Simulation summary

Calculations on Pb2Cu7(AsO4)6 [#2] with HSE06 yield a theoretical band gap of 3.35 eV.
Calculations on BaCaN [#156] with r2SCAN+rVV10 yield a plasma energy of 2.54 eV, a root-mean-square Fermi velocity of 4.67 ×10⁵ m/s, a resistivity–mean free path product (ρλ) of 36.2 ×10⁻¹⁶ Ω m², a lowest Drude plasma frequency of 0.99 eV, a plasma frequency along the direction where it is highest of 3.03 eV and a figure of merit ρλ along the optimal transport axis of 25.5 ×10⁻¹⁶ Ω m².
Calculations on a vertical CaFI/In2Se3-tet heterostructure of monolayers with r2SCAN+rVV10 with HSE06 band edges yield an Ec(top layer) - Ec(bottom layer) of 2.20 eV.
With r2SCAN, we obtain for NaY3Si4 [#59] a compression modulus of 68 GPa.
With r2SCAN+rVV10, we obtain for Ca3Pd2Sb4 [#12] a free-carrier plasma energy without interband screening of 2.90 eV, a minimum unscreened ħω_p over polarizations of 1.92 eV, a ħω of the lowest plasmon of 13.86 eV, a Q_LSP (−ε′/ε″) at 633 nm of 0.12, a fraction of incident sunlight absorbed by an opaque specimen of 52 % and a T_vis of a 10 nm film of 35 %.
With r2SCAN, we obtain for K3Mg2US6 [C2/m] a main component Vzz of the EFG tensor at Mg of 0.184 ×10²¹ V/m², a Mg quadrupolar asymmetry parameter ηQ of 0.22, a Mg NQCC (absolute value) of 0.884 MHz and a highest Mg NQR frequency of 0.263 MHz.
With r2SCAN with HSE06 band edges, we obtain for oxygen incorporated on the sulfur sublattice (OS) in defect-spinel Al2S3 (Wyckoff site 16h, x = 0, y = 0.01, z = 0.08, growth conditions giving the lowest defect formation energy) an energy of defect formation with the Fermi level at the gap centre of 0.87 eV.
With r2SCAN, we obtain for CsHgZnF6 [#74] a net magnetic moment μ of 0.11 μB/atom.
With r2SCAN, we obtain for cobalt interstitial migration in wurtzite BeO [#186] (q=0, unpaired electrons: 1) a barrier to migration along the (0 0 1) plane of 0.40 eV and an upper bound to the energy barrier for migration in three dimensions of 1.15 eV.
Calculations on Ta2TiNb12 [I4/m] with HSE06 yield a mean density of states in a window of roughly ±0.4 eV centred on EF of 1.155 states/eV per atom.
With r2SCAN+rVV10 with HSE06 band edges, we obtain for C2/c ZrMo2O8(20-1) on Cmcm BaZnOS(001) an Ev(film) - Ev(substrate) of -3.59 eV and an Ec(film) - Ec(substrate) of -2.64 eV.
With GFN1-xTB (tight binding), we obtain for willemite-II Si3N4 [#220] ((001) plane strained biaxially by +1.5%) a volume of 10.6 Å3/atom. In experiments on unstrained Si3N4 (P63/m), the volume is 10.42 Å³/atom (diffraction).
Calculations on C17H11N5O2 [P-1] with r2SCAN+rVV10 yield an energy above the convex hull of 351 meV atom⁻¹, an atomization energy per atom of 5.28 eV per atom and a crystallographic density Dx of 1.59 g/cm³.
Calculations on the (20-1) surface of Sc2GeTe4 [C2/m] (ending in Te over Sc) with r2SCAN+rVV10 yield a theoretical band gap at the surface of 0.46 eV.
Calculations on a nitrogen–fluorine defect pair (NO–FO) in cubic Y2O3 [#206] with HSE06 yield a pairing energy for F_O• + N_O•• → (F_O-N_O)••• (positive = bound) of -0.48 eV, a pairing energy for F_O• + N_O× → (F_O-N_O)• (positive = bound) of 0.08 eV, a pairing energy for F_O• + N_O′ → (F_O-N_O)× (positive = bound) of 0.39 eV and a pairing energy for F_O′ + N_O′ → (F_O-N_O)′′ (positive = bound) of -0.15 eV.
Calculations on TiTa4Mo [C2/m] with r2SCAN+D3(BJ)-ATM+SOC yield a volume of 17.3 Å3/atom.